Compound  Space group  Case  lab value  Theory  Remark  Result
Ni-Pd-Cu-Sn compound NiPd$_{2}$CuSn$_{4}$  C2/m, #12  +2.4% uniaxial strain along [001], other dimensions held  -  GGA-PBEsol  -  DOS within ~0.2 eV of E$_{F}$ 0.478 states/eV per atom; strain energy per atom 4.695 meV/atom; σ (uniaxial, tension positive) 3.255 GPa
cobalt vanadium germanide (Co$_{2}$VGe)  Fm$\bar{3}$m, #225  -  -  r²SCAN  -  spectral reflectance R(λ) at 450 nm 65 %; spectral reflectance R(λ) at 550 nm 57 %; spectral reflectance R(λ) at 633 nm 48 %; spectral reflectance R(λ) at 650 nm 48 %
C$_{13}$H$_{12}$O$_{4}$  P2$_{1}$, #4  -  -  r2SCAN+rVV10  -  electron density-of-states effective mass 8.3 m0; conduction band effective density of states N$_{c}$ at 300 K 6e+20 per cm³; energy separation between the two lowest conduction bands 0.14 eV; m$_{h}$* 4.5 m0; valence-band density-of-states effective mass 10 m0; effective density of states in the valence band at 300 K 8.1e+20 per cm³
calcium yttrium neptunium nitride (Ca$_{2}$Y$_{3}$NpN$_{6}$)  C2/m, #12  -  -  r²SCAN  -  hole effective mass at 13° from [101] 1.5 m0; m$_{h}$* (∥ b) 3.6 m0; hole effective mass at 13° from [10$\bar{1}$] 9.1 m0
trigonal Si$_{3}$N$_{4}$(10$\bar{1}$0) with a tetragonal NbGa$_{3}$(001) overlayer  -  -  -  r2SCAN+rVV10  this method failed a lab check: work of separation  W$_{sep}$ 2.08 J m⁻²
magnesium copper phosphide (MgCuP)  P6$_{3}$mc, #186  (11$\bar{2}$0)-oriented surface, 3.9 Å film  -  HSE  -  calculated band-gap energy 0.9 eV
CaIn2SnTe4  P2/m  -  -  r2SCAN+rVV10  -  ω$_{p}$ 2.77 eV; rms band velocity at the Fermi level 4.22 ×10⁵ m/s; bulk resistivity × electron mean free path 32.1 ×10⁻¹⁶ Ω m²; lowest Drude plasma frequency 2.32 eV; maximum plasma energy ħω_p 3.09 eV; best-axis ρλ 27.2 ×10⁻¹⁶ Ω m²
gallium aluminum arsenide (GaAl$_{2}$As$_{3}$)  Cc, #9  conduction electrons  -  HSE06+SOC  -  largest ratio of power factor to scattering time at 300 K 10 ×10¹⁰ W/(m K² s); largest ratio of power factor to scattering time at 600 K 41 ×10¹⁰ W/(m K² s); largest ratio of power factor to scattering time at 900 K 82 ×10¹⁰ W/(m K² s)
quadruple perovskite CCTO  -  -  bulk modulus 212 GPa (powder, energy-dispersive X-ray diffraction to 46 GPa at room temperature)  r²SCAN  -  bulk modulus 228 GPa
CaAl$_{2}$Ge$_{2}$As$_{4}$  P$\bar{3}$m1, #164  -  -  HSE  -  enthalpy of formation -0.5 eV per atom
niobium iron iridium antimonide (Nb$_{8}$Fe$_{7}$IrSb$_{8}$)  F$\bar{4}$3m, #216  double counting: fixed, bands: pbesol, kelvin: 600  -  PBEsol+DMFT at 600 K with a fixed double counting  -  DMFT magnetic-ion character of the band-edge states (lesser of the two edge values, 0 if there is no gap or a broad band defines it) 0.00 %
manganese indium tantalum oxide (Mn$_{2}$InTaO$_{6}$)  R3, #146  substitutional F impurity at the O site (site 1 of 2), 1 in 24  -  r²SCAN  -  lattice parameter a 5.381 Å; unit cell dimension c 14.33 Å; average of the 4 shortest interatomic distances from the doping site 2.317 Å; volumetric strain based on volume per atom 1.635 %
As$_{2}$Se$_{3}$ (arsenic(III) selenide)  P$\bar{1}$, #2  -  As2Se3 (P21/c): volume 25.62 Å³/atom (diffraction)  r2SCAN+rVV10  -  mean atomic volume 28 A^3/atom
zinc cobalt chloride (Zn$_{2}$CoCl$_{6}$)  C2/c, #15  -  -  r2SCAN+U+rVV10  -  energy above the hull (EAH) 39 meV/atom; crystal density 3.03 g/cc
bismuth vanadium oxide (Bi$_{6}$VO$_{12}$)  R$\bar{3}$, #148  -  -  r²SCAN  -  shortest V–O bond length 1.90 Å; shortest Bi–O bond length 2.17 Å
zinc titanium oxide (Zn$_{2}$Ti$_{3}$O$_{8}$)  P4$_{3}$32, #212  interstitial H atom, in the growth that favours it most  -  r2SCAN with HSE06 band edges  further charges may be stable  defect formation energy with E$_{F}$ halfway between the VBM and CBM -0.37 eV